Calculations on Ga$_{2}$TeS$_{2}$ (No. 109) with r2SCAN+rVV10 yield a 300 K volume of 25.60 Å3/atom, a density at 300 K of 4.30 g/cm³, a B$_{static}$ of 33 GPa, a bulk modulus at 0 K of 32 GPa, a bulk modulus at 300 K of 32 GPa and a constant-pressure heat capacity at 300 K of 114.0 J/(mol K).
With r²SCAN, we obtain for YAl$_{7}$N$_{8}$ (No. 8) a 300 K volume of 11.38 Å3/atom, a density at 300 K of 3.56 g/cm³, a B$_{static}$ of 188 GPa, a bulk modulus at 0 K of 183 GPa, a bulk modulus at 300 K of 182 GPa and a constant-pressure heat capacity at 300 K of 258 J/(mol K).
With r²SCAN, we obtain for brookite TiO$_{2}$ (No. 61) a 300 K volume of 10.83 Å3/atom, a density at 300 K of 4.08 g/cm³, a B$_{static}$ of 216 GPa, a bulk modulus at 0 K of 210 GPa, a bulk modulus at 300 K of 207 GPa and a constant-pressure heat capacity at 300 K of 56.1 J/(mol K). As measured, TiO2 (Pbca) has a volume of 10.72 Å³/atom (diffraction), a density of 4.14 g/cm³ (brookite) and a heat capacity of 53.7 J/(mol K) (brookite, 292 to 322 K). As measured, TiO2 (phase not stated) has a bulk modulus of 215 GPa.
Calculations on Cu$_{2}$BeGeS$_{4}$ (No. 121) with r²SCAN yield a 300 K volume of 17.36 Å3/atom, a density at 300 K of 4.03 g/cm³, a B$_{static}$ of 88 GPa, a bulk modulus at 0 K of 86 GPa, a bulk modulus at 300 K of 84 GPa and a constant-pressure heat capacity at 300 K of 175.2 J/(mol K).
Calculations on orthorhombic Ag$_{3}$Sn with r²SCAN yield a 300 K volume of 19.23 Å3/atom, a density at 300 K of 9.55 g/cm³, a B$_{static}$ of 88 GPa, a bulk modulus at 0 K of 86 GPa, a bulk modulus at 300 K of 78 GPa and a constant-pressure heat capacity at 300 K of 105.2 J/(mol K). Experiment gives it a volume of 18.49 Å³/atom (diffraction) and a density of 9.93 g/cm³ (Cu3Ti type (oP8)).
With r²SCAN, we obtain for GdTa$_{7}$O$_{19}$ (No. 188) a 300 K volume of 12.47 Å3/atom, a density at 300 K of 8.52 g/cm³, a B$_{static}$ of 203 GPa, a bulk modulus at 0 K of 200 GPa, a bulk modulus at 300 K of 198 GPa and a constant-pressure heat capacity at 300 K of 510 J/(mol K).
With r²SCAN, we obtain for AuGa (No. 62) a 300 K volume of 18.06 Å3/atom, a density at 300 K of 12.26 g/cm³, a B$_{static}$ of 101 GPa, a bulk modulus at 0 K of 98 GPa, a bulk modulus at 300 K of 86 GPa and a constant-pressure heat capacity at 300 K of 50.8 J/(mol K). Experimentally, it has a volume of 17.14 Å³/atom (diffraction).
With r²SCAN, we obtain for Ba$_{2}$ZnGe$_{2}$OS$_{6}$ (No. 113) a 300 K volume of 25.38 Å3/atom, a density at 300 K of 3.78 g/cm³, a B$_{static}$ of 46 GPa, a bulk modulus at 0 K of 45 GPa, a bulk modulus at 300 K of 44 GPa and a constant-pressure heat capacity at 300 K of 270 J/(mol K). In the lab, it shows a volume of 24.96 Å³/atom (diffraction) and a density of 3.85 g/cm³ (tetragonal, calculated from lattice parameters, X-ray).
With r²SCAN, we obtain for Sr3SiO5 (P4/ncc) a 300 K volume of 14.68 Å3/atom, a density at 300 K of 4.66 g/cm³, a B$_{static}$ of 59 GPa, a bulk modulus at 0 K of 58 GPa, a bulk modulus at 300 K of 56 GPa and a constant-pressure heat capacity at 300 K of 177.3 J/(mol K). Experimentally, it has a volume of 14.44 Å³/atom (diffraction).
Calculations on Sc$_{2}$Ni$_{2}$Sn (No. 127) with r²SCAN yield a 300 K volume of 17.04 Å3/atom, a density at 300 K of 6.35 g/cm³, a B$_{static}$ of 111 GPa, a bulk modulus at 0 K of 109 GPa, a bulk modulus at 300 K of 106 GPa and a constant-pressure heat capacity at 300 K of 123.0 J/(mol K). As measured, it has a volume of 17.00 Å³/atom (diffraction).
Calculations on delta-SrSiO$_{3}$ with r²SCAN yield a 300 K volume of 14.33 Å3/atom, a density at 300 K of 3.79 g/cm³, a B$_{static}$ of 71 GPa, a bulk modulus at 0 K of 70 GPa, a bulk modulus at 300 K of 68 GPa and a constant-pressure heat capacity at 300 K of 87.5 J/(mol K). Measurements on SrSiO3 (C2/c) find a volume of 14.87 Å³/atom (293 K, diffraction) and a heat capacity of 88.5 J/(mol K) (298 K). Measurements on SrSiO3 (Pm-3m) find a bulk modulus of 211 GPa (diamond-anvil cell P-V data). Measurements on SrSiO3 (hexagonal Sr3Si3O9) find a density of 3.65 g/cm³ (single crystal).
Calculations on Co$_{2}$VSi (No. 225) with r²SCAN yield a 300 K volume of 11.26 Å3/atom, a density at 300 K of 7.26 g/cm³, a B$_{static}$ of 241 GPa, a bulk modulus at 0 K of 236 GPa, a bulk modulus at 300 K of 232 GPa and a constant-pressure heat capacity at 300 K of 91.2 J/(mol K).
With r²SCAN, we obtain for ZrB12 (Fm-3m) a 300 K volume of 7.88 Å3/atom, a density at 300 K of 3.58 g/cm³, a B$_{static}$ of 239 GPa, a bulk modulus at 0 K of 231 GPa, a bulk modulus at 300 K of 229 GPa and a constant-pressure heat capacity at 300 K of 169 J/(mol K). In the lab, it shows a volume of 7.81 Å³/atom (140 K, diffraction), a density of 3.63 g/cm³ (D2f (UB12 type), X-ray density), a bulk modulus of 234 GPa (from elastic constants measured at low temperature) and a heat capacity of 116 J/(mol K) (UB12 type).
With r2SCAN+rVV10, we obtain for moncheite (PtTe$_{2}$) a 300 K volume of 25.27 Å3/atom, a density at 300 K of 9.86 g/cm³, a B$_{static}$ of 45 GPa, a constant-pressure heat capacity at 300 K of 74.1 J/(mol K), a specific heat (300 K) of 0.164 J/g·K and an electronic part of the specific heat of 0.9 J/(mol K). Experiment gives it a volume of 24.43 Å³/atom (diffraction), a density of 9.8 g/cm³ (CdI2 type, single crystal, slightly Pt-deficient, trace S, hydrostatic weighing) and a heat capacity of 75.51 J/(mol K) (301 K).
With r²SCAN, we obtain for Ca$_{2}$Si$_{5}$N$_{8}$ (No. 9) a 300 K volume of 12.11 Å3/atom, a density at 300 K of 3.04 g/cm³, a B$_{static}$ of 174 GPa, a bulk modulus at 0 K of 170 GPa, a bulk modulus at 300 K of 170 GPa and a constant-pressure heat capacity at 300 K of 225 J/(mol K).
With r²SCAN, we obtain for monoclinic Ga$_{2}$O$_{3}$ a 300 K volume of 10.60 Å3/atom, a density at 300 K of 5.87 g/cm³, a B$_{static}$ of 181 GPa, a bulk modulus at 0 K of 177 GPa, a bulk modulus at 300 K of 176 GPa and a constant-pressure heat capacity at 300 K of 92.5 J/(mol K). When it is measured, the volume is 10.44 Å³/atom (273 K, diffraction), the density is 5.95 g/cm³ (β), the bulk modulus is 185 GPa (β, 298 K, Voigt average of measured single-crystal stiffnesses) and the heat capacity is 91.8 J/(mol K) (298 K).
Calculations on orthorhombic GeS with r2SCAN+rVV10 yield a 300 K volume of 21.30 Å3/atom, a density at 300 K of 4.08 g/cm³, a B$_{static}$ of 26 GPa, a bulk modulus at 0 K of 26 GPa, a bulk modulus at 300 K of 24 GPa and a constant-pressure heat capacity at 300 K of 46.4 J/(mol K). In the lab, it shows a volume of 20.54 Å³/atom (diffraction), a density of 4.24 g/cm³ (orthorhombic), a bulk modulus of 40.7 GPa (alpha-SnS type) and a heat capacity of 47.4 J/(mol K) (298 K).
Calculations on monoclinic SrAl$_{2}$O$_{4}$ with r²SCAN yield a 300 K volume of 13.85 Å3/atom, a density at 300 K of 3.52 g/cm³, a B$_{static}$ of 86 GPa, a bulk modulus at 0 K of 84 GPa, a bulk modulus at 300 K of 83 GPa and a constant-pressure heat capacity at 300 K of 123.2 J/(mol K). Measurements on it find a volume of 13.71 Å³/atom (diffraction) and a heat capacity of 119.03 J/(mol K) (298 K).
With r²SCAN, we obtain for Mg31ZnO32 (Pm-3m) a 300 K volume of 9.46 Å3/atom, a density at 300 K of 3.65 g/cm³, a B$_{static}$ of 168 GPa, a bulk modulus at 0 K of 161 GPa, a bulk modulus at 300 K of 159 GPa and a constant-pressure heat capacity at 300 K of 1210 J/(mol K).
Calculations on Cr3Si-type Mo$_{3}$Si with r²SCAN yield a 300 K volume of 14.66 Å3/atom, a density at 300 K of 8.94 g/cm³, a B$_{static}$ of 264 GPa, a bulk modulus at 0 K of 261 GPa, a bulk modulus at 300 K of 258 GPa and a constant-pressure heat capacity at 300 K of 91.6 J/(mol K). When Mo3Si (Pm-3n) is measured, the volume is 14.64 Å³/atom (diffraction), the density is 8.97 g/cm³ (cubic, theoretical density) and the heat capacity is 22.23 cal/(mol K) (298 K).
With r²SCAN, we obtain for ordered In$_{0.125}$Ga$_{0.875}$N (No. 8) a 300 K volume of 11.96 Å3/atom, a density at 300 K of 6.20 g/cm³, a B$_{static}$ of 187 GPa, a bulk modulus at 0 K of 182 GPa, a bulk modulus at 300 K of 181 GPa and a constant-pressure heat capacity at 300 K of 36.0 J/(mol K).
Calculations on 2H-WS$_{2}$ with r2SCAN+rVV10 yield a 300 K volume of 18.26 Å3/atom, a density at 300 K of 7.52 g/cm³, a B$_{static}$ of 41 GPa, a bulk modulus at 0 K of 40 GPa, a bulk modulus at 300 K of 38 GPa and a constant-pressure heat capacity at 300 K of 63.3 J/(mol K). When WS2 (P63/mmc) is measured, the volume is 17.68 Å³/atom (diffraction), the density is 7.5 g/cm³ (hexagonal, 298 K), the bulk modulus is 61 GPa and the heat capacity is 63.84 J/(mol K) (298.15 K, evaluated compilation).
With r²SCAN, we obtain for BiInO3 (Pna21) a 300 K volume of 14.30 Å3/atom, a density at 300 K of 8.63 g/cm³, a B$_{static}$ of 99 GPa, a bulk modulus at 0 K of 97 GPa, a bulk modulus at 300 K of 94 GPa and a constant-pressure heat capacity at 300 K of 106.0 J/(mol K). Experiment gives it a volume of 13.99 Å³/atom (diffraction).
With r²SCAN, we obtain for Co$_{3}$Ru (No. 187) a 300 K volume of 11.73 Å3/atom, a density at 300 K of 9.83 g/cm³, a B$_{static}$ of 240 GPa, a bulk modulus at 0 K of 234 GPa, a bulk modulus at 300 K of 226 GPa and a constant-pressure heat capacity at 300 K of 99.2 J/(mol K).
Calculations on Ni$_{2}$Sc$_{2}$O$_{7}$ (No. 227) with r2SCAN+U yield a 300 K volume of 9.71 Å3/atom, a density at 300 K of 4.96 g/cm³, a B$_{static}$ of 232 GPa, a bulk modulus at 0 K of 225 GPa, a bulk modulus at 300 K of 222 GPa and a constant-pressure heat capacity at 300 K of 197 J/(mol K).
With r²SCAN, we obtain for TiCrP (P-62m) a 300 K volume of 12.83 Å3/atom, a density at 300 K of 5.65 g/cm³, a B$_{static}$ of 199 GPa, a bulk modulus at 0 K of 192 GPa, a bulk modulus at 300 K of 187 GPa and a constant-pressure heat capacity at 300 K of 66.0 J/(mol K). As measured, TiCrP (P-62m) has a volume of 12.96 Å³/atom (diffraction).
With r2SCAN+U, we obtain for spinel Ni$_{2}$GeO$_{4}$ a 300 K volume of 10.09 Å3/atom, a density at 300 K of 5.97 g/cm³, a B$_{static}$ of 208 GPa, a bulk modulus at 0 K of 202 GPa, a bulk modulus at 300 K of 200 GPa and a constant-pressure heat capacity at 300 K of 130.9 J/(mol K). Experiment gives it a bulk modulus of 203 GPa.
Calculations on Cu$_{4}$TiS$_{4}$ (No. 121) with r²SCAN yield a 300 K volume of 17.42 Å3/atom, a density at 300 K of 4.56 g/cm³, a B$_{static}$ of 84 GPa, a bulk modulus at 0 K of 81 GPa, a bulk modulus at 300 K of 78 GPa and a constant-pressure heat capacity at 300 K of 206.1 J/(mol K).
Calculations on ordered Mg$_{0.125}$Zn$_{0.875}$O (No. 156) with r²SCAN yield a 300 K volume of 11.91 Å3/atom, a density at 300 K of 5.32 g/cm³, a B$_{static}$ of 146 GPa, a bulk modulus at 0 K of 143 GPa, a bulk modulus at 300 K of 142 GPa and a constant-pressure heat capacity at 300 K of 39.8 J/(mol K).
With r²SCAN, we obtain for α-B (No. 166) a 300 K volume of 7.32 Å3/atom, a density at 300 K of 2.45 g/cm³, a B$_{static}$ of 214 GPa, a bulk modulus at 0 K of 206 GPa, a bulk modulus at 300 K of 205 GPa and a constant-pressure heat capacity at 300 K of 11.0 J/(mol K). Experiment gives it a volume of 7.32 Å³/atom (diffraction). Experiment gives B (phase not stated) a bulk modulus of 178 GPa and a heat capacity of 2.65 cal/(mol K) (298.16 K, crystalline, low-temperature calorimetry). Experiment gives B (β-rhombohedral, R-3m) a density of 2.34 g/cm³ (grown with N2, under 0.2 wt% N).
Calculations on FeCoP (Pnma) with r²SCAN yield a 300 K volume of 10.94 Å3/atom, a density at 300 K of 7.38 g/cm³, a B$_{static}$ of 177 GPa, a constant-pressure heat capacity at 300 K of 67.2 J/(mol K), a specific heat (300 K) of 0.460 J/g·K and an electronic part of the specific heat of 0.9 J/(mol K).
Calculations on Y$_{3}$GaO$_{6}$ (No. 36) with r²SCAN yield a 300 K volume of 13.40 Å3/atom, a density at 300 K of 5.36 g/cm³, a B$_{static}$ of 149 GPa, a bulk modulus at 0 K of 146 GPa, a bulk modulus at 300 K of 143 GPa and a constant-pressure heat capacity at 300 K of 199 J/(mol K).